Computed values

compound; space group; system; method; result; expt.
Bi2Se2Te; -; nanosheet, 2L, parallel, top-layer Se over bottom-layer Te; r2SCAN+D3(BJ); bilayer E_bind per unit area 0.315 J/m^2; -
hexagonal PtLaP; P63/mmc; -; phonons alone in PBEsol, at 300 K; electron MFP at 300 K 6.6 nm; -
orthorhombic BiCa2F7; Fmm2; -; HSE06; "calculated smallest direct band-gap energy Eg,dir 7.02 eV; volumetric mass density 5.11 g/cm^3"; -
antifluorite lithium selenide; -; -; r2SCAN+D3(BJ); wavenumber of the lowest-lying optical phonon at the Brillouin zone centre (negative if imaginary) 295.9 cm⁻¹; -
tetragonal AlGa2N3; I-4m2; with the lattice vectors of In2AlN3; PBE; CBM effective mass 0.10 m_0; -
cubic PdPb4Se4; P-43m; -; r2SCAN+rVV10; net magnetic moment μ 0.00 μB per atom; -
rock-salt SnP; Fm-3m; -; r2SCAN; V/N 21.4 Å³ per atom; -
monoclinic MoNbS2Se2; Pm; nanosheet, 2L; PBE+D3(BJ); energy of cleavage 0.62 J/m^2; -
orthorhombic lithium permanganate; Cmcm; -; r2SCAN; "volumetric mass density 2.93 g/cm^3; E_coh per atom 4.20 eV atom⁻¹"; -
rhombohedral yttrium oxychloride; -; -; an optimally tuned hybrid (PBE-based); "tuned fraction of short-range exact exchange 46.5 %; spread of the Wannier function used for tuning 1.46 Å²"; -
cubic HgLu2S4; Fd-3m; -; r2SCAN; "volumetric mass density 6.63 g/cm^3; E_coh per atom 4.73 eV atom⁻¹"; -
MgZr5; R-3m; -; r2SCAN; V/N 22.9 Å³ per atom; -
trigonal lanthanum lutetium oxide; P3m1; (0001)-plane biaxial strain: +0.8%; PBEsol; calculated lowest direct bandgap 4.396 eV; unstrained LaLuO3 (perovskite, Pnma): optical gap = 5.6 eV
ThCr2Si2-type Pd2BaAs2; I4/mmm; -; PBE; density of electronic states g(E) within roughly 0.2 eV on either side of the Fermi level 0.432 states/eV per atom; -
monoclinic ZnHgCdTe3; Cm; -; GLLB-SC; hole effective mass (harmonic mean over directions) 0.113 m_0; -
tetragonal gold(I) chloride; I41/amd; -; HSE06; calculated smallest direct band-gap energy Eg,dir 2.29 eV; -
trigonal In3ScN4; P3m1; -; PBEsol; V/N 15.1 Å³ per atom; -
m-gallium telluride; -; -; HSE06; calculated smallest direct band-gap energy Eg,dir 1.70 eV; band gap = 1.66 eV (monoclinic layered, photoluminescence)
hexagonal Mg3SrLi2; P6/mmm; -; r2SCAN; "ω_max(Γ) without LO-TO splitting 350 cm⁻¹; minimum optical vibrational frequency 85 cm⁻¹; vibrational frequency of strontium moving in phase with its own copies 79 cm⁻¹"; -
tetragonal lead fluoride; P4/nmm; compare: structure; RPBE; "RPBE equilibrium volume 17.45 Å³ per atom; E_form (GGA-RPBE) -2.230 eV atom⁻¹"; "PbF2 (Fm-3m): volume = 18.02 Å³/atom (diffraction); PbF2 (phase not stated): formation enthalpy = -664 kJ/mol (298 K)"
Rb2MnICl3; I4mm; -; r2SCAN+U; E_form -1.86 eV atom⁻¹; -
B4 zinc oxide; -; -; DD-RSH-CAM with spin-orbit coupling; calculated E_gap 3.89 eV; band gap = 3.35 eV (hexagonal)
monoclinic sodium antimonite; P21; -; HSE06; E_form -1.45 eV atom⁻¹; -
orthorhombic BiTlO2; Pmm2; -; HSE06; E_form -0.86 eV atom⁻¹; -